With r²SCAN+U and HSE06, we obtain for FeAsO4 (Imma) an ε(0) of 10.
With r²SCAN, we obtain for LuTaO4 (Cmcm, no. 63) (on the lattice of LuVO4) an ε(0) of 12. As measured, unstrained LuTaO4 (M'-type fergusonite, P2/a, P2/c) has a static permittivity of 16.2 (ceramic, 300 K, infrared reflectivity fit).
Calculations on MgHfF6 (Fm-3m, no. 225) with GGA-PBEsol yield an ε(0) of 5.
With r²SCAN+U, we obtain for Ca2CoVO6 (P21/c, no. 14) an ε(0) of 43.
With r²SCAN, we obtain for Dy2OS2 (P21/c, no. 14) an ε(0) of 16.
Calculations on Ga2O3 (Ia-3) with r²SCAN+D3(BJ) yield an ε(0) of 12. In experiments on Ga2O3 (C2/m), the static permittivity is 10 (approximate).
With r²SCAN, we obtain for Cs2SeS2 (Cmc21) an ε(0) of 7.
With GGA-PBEsol, we obtain for MgP2O6 (P-31m, no. 162) an ε(0) of 9.
With r²SCAN, we obtain for Ca2ZnP2 (Cmc21, no. 36) an ε(0) of 16.
With r²SCAN, we obtain for SrZrN2 (R-3m, no. 166) an ε(0) of 178.
With GGA-PBEsol, we obtain for Au3NbSeTe3 (R3m, no. 160) (remark: doubtful) an ε(0) of 12.
Calculations on Pr2Be2GeO7 (P-421m) with r²SCAN yield an ε(0) of 11.
With r²SCAN, we obtain for CaB2Se4 (Cccm) (on the lattice of CaB2S4) an ε(0) of 9.
Calculations on MgCdZnS3 (Imm2, no. 44) with r²SCAN yield an ε(0) of 8.
Calculations on MgZnS2 (Pna21) with GGA-PBEsol yield an ε(0) of 8.
Calculations on LiCrP2O7 (P21, no. 4) with r²SCAN+U and HSE06 yield an ε(0) of 6.
Calculations on chalcopyrite MgSiP2 with r²SCAN yield an ε(0) of 10.
With r²SCAN and r²SCAN+rVV10, we obtain for rocksalt SrPo an ε(0) of 11.
Calculations on CsKNa2Li12Si4O16 (I4/m, no. 87) with r²SCAN yield an ε(0) of 10.
Calculations on Sr2CoMoO6 (C2/m, no. 12) with r²SCAN+U and HSE06 yield an ε(0) of 24.
With r²SCAN and r²SCAN+rVV10, we obtain for ε-GaTe an ε(0) of 10. In experiments on GaTe (monoclinic, C2/m), the static permittivity is 9.66 (in the basal plane).
With r²SCAN and HSE06, we obtain for LaInIrO6 (P-31c, no. 163) an ε(0) of 25.
Calculations on Rb2AuF (R-3m, no. 166) with GAM yield an ε(0) of 8.
With r²SCANh, we obtain for rocksalt NaCl an ε(0) of 6. When it is measured, the static permittivity is 5.62 (static).